Calculated properties

monoclinic Cd5SSeTe3 (Cm), under biaxial strain of +1.5% in the (001) plane; HSE06; theoretical E_g (direct) 1.252 eV; E(ε) − E(0) 1.814 meV per atom; direction-averaged in-plane stress σ_ip (positive for tension) 0.702 GPa
monoclinic C7H8BiBr3Te (P2_1/c); r2SCAN+rVV10; DOS effective mass m_d* of the conduction band 2.5 m₀; effective conduction band density of states (300 K) 9.8e+19 per cm³; energy offset of the second conduction band from the first 0.00 eV; hole effective mass m_p* 9.6 m₀; density-of-states mass m_d* for holes 11 m₀; effective density of states for holes at T = 300 K 8.6e+20 per cm³
tetragonal Pd5ScY4 (P4/mmm); r²SCAN; 450 nm reflectance 32 %; 550 nm reflectance 47 %; 633 nm reflectance 62 %; 650 nm reflectance 64 %
orthorhombic AgNi2Ca6 (Immm); r²SCAN; average Ca Bader charge 1.14 e; average Ni Bader charge -1.92 e; average Ag Bader charge -2.16 e
LaBS3 (C2/m); HSE06; theoretical bandgap energy 2.87 eV [experiment: LaBS3 (Pna21): band gap 2.9 eV (powder, diffuse reflectance)]
HfO2 (P42/nmc), (101) surface, 14.6 Å film; HISS+SOC; theoretical bandgap energy 6.72 eV [experiment: bulk HfO2 (monoclinic, P21/c): band gap 5.7 eV]
cubic Mg6GeO8 (Fm-3m), Ge self-interstitial (Ge_i); r2SCAN with HSE06 band edges (remark: further charges may be stable); (4+/2+) charge transition level above the VBM 3.29 eV; (4+/2+) charge transition level below the CBM 2.89 eV; (2+/0) charge transition level above the VBM 5.24 eV; (2+/0) charge transition level below the CBM 0.94 eV
tetragonal AlPtNi (I4mm); r²SCAN; Al quadrupolar coupling magnitude 0.226 MHz; highest nuclear quadrupole resonance frequency of aluminum 0.068 MHz
VPt4 (I4/m), (121) surface; r²SCAN; work function Φ 5.31 eV
orthorhombic MnBa2O4 (Pnma); HSE06; theoretical bandgap energy 2.37 eV
K2NiF4-type ZnK2F4; r²SCAN; mean force-constant self-term for K 44 N/m; mean force-constant self-term for Zn 192 N/m; mean force-constant self-term for F 79 N/m
trigonal AlInSb2 (P3m1); HSE06; theoretical E_g (direct) 0.955 eV
Co2Zn2CdSn (Amm2), on the lattice of Co2Zn2SnGe; r²SCAN; avg. NN distance r_NN 2.438 Å; mean bond length between the Cd site and its 6 nearest neighbours 2.517 Å
Hf2Zr2CN3 (P3m1), +1.5% biaxial strain in the (0001) plane; optB88-vdW; D(E) averaged from about 0.2 eV below to about 0.2 eV above E_F 0.257 states/eV per atom
orthorhombic AlGaMo (Cmcm); RPBE (remark: −0.45 eV on another face); RPBE ΔE_ads(*H) -0.20 eV
trigonal YPbLiF6 (P-31c); r²SCAN; volume 15.5 Å3/atom